crystal  space group  system  functional  Pourbaix decomposition energy at pH 7 and 1.23 V [eV atom⁻¹]  proportion of atoms other than O and H forming aqueous or gaseous species at 1.23 V and pH 7 [%]  PBR based on oxygen-containing solid products (pH 7, 1.23 V)
CoO32W8Zn15  P1  pH: 7  a Pourbaix diagram (r2SCAN+U, with tabulated energies of ions and oxides)  0.57  94  0.0